First-principles data

At the r²SCAN level, CaPb (P4/mmm) shows a minimum calcium–lead bond distance d_min of 3.42 Å. According to HSE06, BaCaMg (I4mm) (biaxial ε∥ = -1%, (110) plane) has a lowest q = 0 optical phonon frequency ν_opt (minus sign if imaginary) of 87.27 cm^-1. At the r²SCAN level, AgPtSr₅ (P2₁/m) shows a bare plasma frequency ωpl of 1.94 eV, a root-mean-square Fermi velocity of 2.83 ×10⁵ m/s, a ρλ of 40.2 ×10⁻¹⁶ Ω m², a lowest free-carrier plasma energy of 1.63 eV, a largest principal plasma frequency of 2.19 eV and a product of resistivity and electron mean free path along the most favourable axis of 32.7 ×10⁻¹⁶ Ω m². According to r2SCAN+U, NpF4 (C2/c) has a Np-site μ_spin magnitude (incl. SOC) of 2.48 Bohr magnetons. According to r2SCAN + SOC, n-type conduction in CaN₂Zn₂ (P3̄m1) has a Seebeck coefficient S at T = 600 K and doping concentration 1e+18 cm⁻³ of -353 uV/K, a Seebeck coefficient S at T = 600 K and doping concentration 1e+19 cm⁻³ of -171 uV/K and a Seebeck coefficient S at T = 600 K and doping concentration 1e+20 cm⁻³ of -56 uV/K. At the r²SCAN level, O₄PdZn₂ (Imma) (at 300 kelvin) shows a grain-interior phonon thermal conductivity parallel to a at 100 nm grain size of 6.6 W/(m K), a lattice thermal conductivity along the b axis within a single 100 nm grain of 10 W/(m K) and a phonon thermal conductivity in the c direction inside one 100 nm grain of 5.8 W/(m K). At the r²SCAN level, wolframite-type GaTaO4 (P2/c) shows a specific heat c at T = 300 K of 0.355 kJ/(kg K). According to HSE06 + SOC, mobile holes (h⁺) in As₂BaF₈ (C2/m) has a Seebeck coefficient S at T = 300 K and doping concentration 1e+18 cm⁻³ of 704 uV/K, a Seebeck coefficient S at T = 300 K and doping concentration 1e+19 cm⁻³ of 506 uV/K, a Seebeck coefficient S at T = 300 K and doping concentration 1e+20 cm⁻³ of 310 uV/K and a Seebeck coefficient S at T = 300 K and doping concentration 1e+21 cm⁻³ of 130 uV/K. According to r²SCAN, BaGa₂Si₂ (Cmcm) has an unscreened intraband plasma energy of 2.17 eV, a minimum unscreened plasma energy over polarizations of 1.79 eV, an energy of the lowest-lying plasmon of 12.58 eV, a solar energy absorption of an opaque layer of 51 %, a luminous transmittance T_lum for a 10 nm thin film of 15 % and a width of the photon-energy range with hyperbolic dispersion of 0.00 eV. According to r²SCAN, Ca₄MgS₅ (Immm) has an energy separation ΔE to the next valence band of 0.00 eV. At the r2SCAN + SOC level, H₂MnSe₂ (C2/m) shows a magnetocrystalline anisotropy constant of 0.94 MJ/m³, a magnetic anisotropy energy (MAE) of 0.55 meV per magnetic atom, a magnetocrystalline anisotropy field μ₀H_A of 6.3 T, a magnetic hardness parameter κ of 2.90, a BH_max limit of 28 kJ/m³ and a spin magnetisation of 0.38 T. At the r2SCAN+rVV10 level, the (001) surface plane of Al₂CsKO₄ (Pbca) shows a surface formation energy of 1.2 J/m^2. At the r²SCAN level, Ac₂CClN₃ (Cmmm) shows an energy separation ΔE to the next valence band of 0.45 eV. According to r²SCAN, BeCuP (P4/nmm) has an electron density-of-states effective mass of 0.58 m0, a 300 K effective density of conduction-band states NC of 1.1e+19 cm^-3, an energy separation to the next conduction band of 0.75 eV, a hole eff. mass of 0.22 m0, a hole DOS effective mass of 0.48 m0 and an effective density of states for holes at T = 300 K of 8.4e+18 cm^-3. According to HSEsol, CHf₂N (Pmma) (cell parameters taken from Nb₂CN) has an electronic density of states near the Fermi level (within about 0.2 eV) of 0.261 states/eV per atom. At the r2SCAN+D3(BJ)-ATM level, Be2PN3 (Cmc21) (+1.5% uniaxial strain along [001]) shows a lowest q = 0 optical phonon frequency ν_opt (minus sign if imaginary) of 329.9 cm^-1, an orientationally averaged electronic relative permittivity εr,∞ of 4.360 and a direction-averaged n(0) of 2.088. At the r2SCAN shifted to the HSE06 gap level, CuGd₂KMo₄O₁₆ (C2/c) shows a b-axis refractive index at 589 nm of 2.30, a 589 nm refractive index along an indicatrix axis inclined at 14° to a of 2.59 and a n(589 nm) at 18° from c of 2.80. According to r²SCAN, Ag₃AlSr₃ (C2/m) has a shear modulus of elasticity of 13.5 GPa, a Young modulus of 35.7 GPa, a Poisson's ratio of 0.32, a density of 5.00 g/cc, a bulk modulus under hydrostatic loading of 33.9 GPa and a universal anisotropy index (5G_V/GR + KV/KR − 6) of 0.66. According to HSE06, S₃Sc₂ (R3̄) has a computed band gap of 2.4 eV. As measured, S3Sc2 (Fddd) has an optical gap of 2.53 eV (at an unstated temperature, by diffuse reflectance, on a powder). At the r2SCAN+U level, LiO₅V₂ (Cmc2₁) shows a formation enthalpy of -2.4 eV/atom. According to r²SCAN, CaF₆KZn (Imma) has an electric field gradient Vzz at K of 1.33 ×10²¹ V/m², an asymmetry parameter of the electric field gradient at K of 0.19, a magnitude of the K quadrupole coupling constant of 1.94 MHz, a frequency of the uppermost K NQR line of 0.976 MHz, an electric field gradient Vzz at Ca of -4.69 ×10²¹ V/m² and an asymmetry parameter of the electric field gradient at Ca of 0.09. According to r²SCAN, Ge₂RuY₂ (P4/mbm) has a dNN(Ge–Ge) of 2.57 Å, a minimum ruthenium–germanium bond distance d_min of 2.66 Å and a minimum yttrium–germanium bond distance d_min of 2.83 Å. According to r2SCAN+rVV10, fluorite-type PtIn₂(111) grown on cubic Si(111) (remark: this method failed a lab check: work of separation) has an interface separation energy of 2.17 J/m^2. According to DSH, O₂SrZn (R3̄m) (biaxial ε∥ = -1%, (101̄0) plane) has a computed lowest direct band-gap energy E_dir of 5.881 eV. As measured, O2SrZn (Pnma) has a band gap of 3.95 eV (nanostructure, optical absorption edge). At the r²SCAN level, Ca₃GdTe₄ (Pmmm) shows a bulk modulus K of 45 GPa. According to RPA+ on HSE06's orbitals, Mg migration by the interstitial mechanism in GaN (wurtzite, charge +2) (remark: this method missed its lab check) has a three-dimensional diffusion barrier of 2.15 eV. According to r2SCAN+rVV10, CdInP₂Rb (C2/m) has an energy above the ground-state hull of 77 meV per atom, a cohesive energy of 2.75 eV/atom and a density of 4.31 g/cc. At the PBEsol level, AuEu (Cmcm) (biaxial ε∥ = -1.6%, (001) plane) shows a unit-cell parameter a of 3.956 Å, a unit cell dimension b of 10.92 Å, a unit cell dimension c of 4.683 Å, a density of 11.46 g/cc, an average nearest-neighbor distance ⟨dNN⟩ of 2.997 Å and a minimum distance from Au to its nearest neighbors of 2.941 Å. According to r²SCAN, F₆KRh (R3̄m) has an energy above the ground-state hull of 0.0 meV per atom, a cohesive energy of 3.51 eV/atom and a density of 3.60 g/cc. At the r²SCAN level, STi₂ (Pnma) shows an average Bader charge of Ti of 0.88 e and an average Bader charge of S of -1.75 e. According to r²SCAN, Ni₁₄SnV (P4/mmm) has a computed band gap of 0.0 eV. According to r2SCAN+U+rVV10, Cl₈CoMg₃ (R3̄m) has an average second-order on-site IFC of Mg atoms of 100 N/m, an average second-order on-site IFC of Co atoms of 104 N/m and an average second-order on-site IFC of Cl atoms of 82 N/m.